Simulation summary

Calculations on COS [R3m, #160] (under 1.5 GPa pressure) with HSE06+D3 yield a lowest optical phonon frequency at Γ (imaginary shown as negative) of 119.8 cm-1. With SevenNet-0 (machine-learned potential), we obtain for TaZn3 [P4/mmm] (remark: doubtful: it relaxed to a cell whose proportions differ from the given one's by over 8%) a lowest optical phonon frequency at Γ (imaginary shown as negative) of 72.67 cm-1. Calculations on B3 BeTe (applied [110]–[001] shear of +6.75%) with DFT-PBEsol yield a lowest optical phonon frequency at Γ (imaginary shown as negative) of 449.4 cm-1, a direction-averaged optical dielectric constant of 7.584 and a n_∞ (orientational average) of 2.754. In the lab, unstrained BeTe (F-43m) shows an electronic permittivity of 6.9 and a refractive index of 2.65 (at 589 nm). With DFT-PBEsol, we obtain for Sr10MgCd [I4/mmm, #139] (fixed Ca10MgCd cell) a lowest optical phonon frequency at Γ (imaginary shown as negative) of 43.23 cm-1. Calculations on BaMnGa2Ge [P4/mmm, #123] (+2.4% (100) biaxial strain) with DFT-r2SCAN yield a lowest optical phonon frequency at Γ (imaginary shown as negative) of 95.52 cm-1. With DFT-r2SCAN, we obtain for Ta3NbCr8 [P-4m2, #115] a lowest optical phonon frequency at Γ (imaginary shown as negative) of 110.8 cm-1. Calculations on Cs2Mg2SbBi [P4mm, #99] with DFT-PBEsol yield a lowest optical phonon frequency at Γ (imaginary shown as negative) of 49.71 cm-1. Calculations on ZrPtSSe3 [Cm] with rVV10 yield a lowest optical phonon frequency at Γ (imaginary shown as negative) of 75.30 cm-1. Calculations on BSF [P2_1/m, #11] with vdW-DF3-opt1 yield a lowest optical phonon frequency at Γ (imaginary shown as negative) of 85.61 cm-1. Calculations on CaAg2S2 [P-3m1, #164] with DFT-PBEsol yield a lowest optical phonon frequency at Γ (imaginary shown as negative) of 79.05 cm-1. Calculations on LuCuO2 [R-3m, #166] ((10-10) biaxial strain, ε_∥ = +2%, ε_⊥ = 0) with MACE-MPA-0 (machine-learned potential) yield a lowest optical phonon frequency at Γ (imaginary shown as negative) of 101.2 cm-1. With SevenNet-l3i5 (machine-learned potential), we obtain for Hf3Sn [P6_3/mmc, #194] a lowest optical phonon frequency at Γ (imaginary shown as negative) of 29.79 cm-1. Calculations on HgZn4Te5 [R3m, #160] (uniaxial [1-100] strain of +3%, laterally clamped) with DFT-PBEsol yield a lowest optical phonon frequency at Γ (imaginary shown as negative) of 21.62 cm-1. With DFT (LDA), we obtain for Rb2HgSnTe4 [I-42m, #121] a lowest optical phonon frequency at Γ (imaginary shown as negative) of 24.78 cm-1. Calculations on YCu3As2 [P-3m1, #164] with DFT-r2SCAN yield a lowest optical phonon frequency at Γ (imaginary shown as negative) of 76.60 cm-1. With DFT-r2SCAN, we obtain for BaSrBi2S5 [Cm, #8] a lowest optical phonon frequency at Γ (imaginary shown as negative) of 50.47 cm-1, a direction-averaged optical dielectric constant of 8.318 and a n_∞ (orientational average) of 2.884. Calculations on CaS2 [I4/mcm] with DFT-PBEsol yield a lowest optical phonon frequency at Γ (imaginary shown as negative) of 89.59 cm-1, a direction-averaged optical dielectric constant of 6.511, a mean linear expansion coefficient α at 300 K of 15.12 ppm/°C, a linear thermal expansion coefficient perpendicular to the c axis at 300 K of 10.96 ppm/°C, a linear thermal expansivity along c at 300 K of 23.42 ppm/°C and a Grüneisen γ(300 K) of 1.488. Calculations on GeCu2O4 [C2/c] (+1.2% uniaxial strain along [100]) with DFT-HSE06 yield a lowest optical phonon frequency at Γ (imaginary shown as negative) of 117.1 cm-1. With DFT-r2SCAN, we obtain for FePtCu2 [P4mm, #99] (fixed FeNiCu2 cell) a lowest optical phonon frequency at Γ (imaginary shown as negative) of 115.5 cm-1. Calculations on Sc3ZrCu2 [P4/mmm] (+2.4% biaxial strain in the (001) plane) with PET-OMat-S (machine-learned potential) yield a lowest optical phonon frequency at Γ (imaginary shown as negative) of 89.51 cm-1. With DFT-r2SCAN, we obtain for In5P4Sb [I-4m2, #119] (-1% (001) biaxial strain) a lowest optical phonon frequency at Γ (imaginary shown as negative) of 38.29 cm-1. Calculations on RbKSc2S4 [P-6m2] with DFT-PBEsol yield a lowest optical phonon frequency at Γ (imaginary shown as negative) of 60.19 cm-1, a direction-averaged optical dielectric constant of 5.857, a n_∞ (orientational average) of 2.420 and a birefringence n_∥ − n_⊥ relative to the optic axis of -0.379. With DFT-PBEsol, we obtain for Zn2SiGePAs3 [P1] a lowest optical phonon frequency at Γ (imaginary shown as negative) of 74.14 cm-1. Calculations on Ti2SnS2Se4 [P3m1, #156] (fixed Hf2SnS2Se4 cell) with rVV10 (remark: doubtful: differences from other cells or methods may come from unequal k-meshes, smearings or other settings) yield a lowest optical phonon frequency at Γ (imaginary shown as negative) of -37.60 cm-1.